formula, symmetry, expt., theory, energy of formation [eV/atom]
NaSr2Ge2N2, No. 11, -, r2SCAN+rVV10, -0.59
rocksalt lutetium monosulfide, -, "formation enthalpy -416.6 kJ/mol (powder, 298 K, Knudsen effusion mass spectrometry with Gibbs-Duhem integration)", PET-OMAD-S (machine-learned potential), -1.79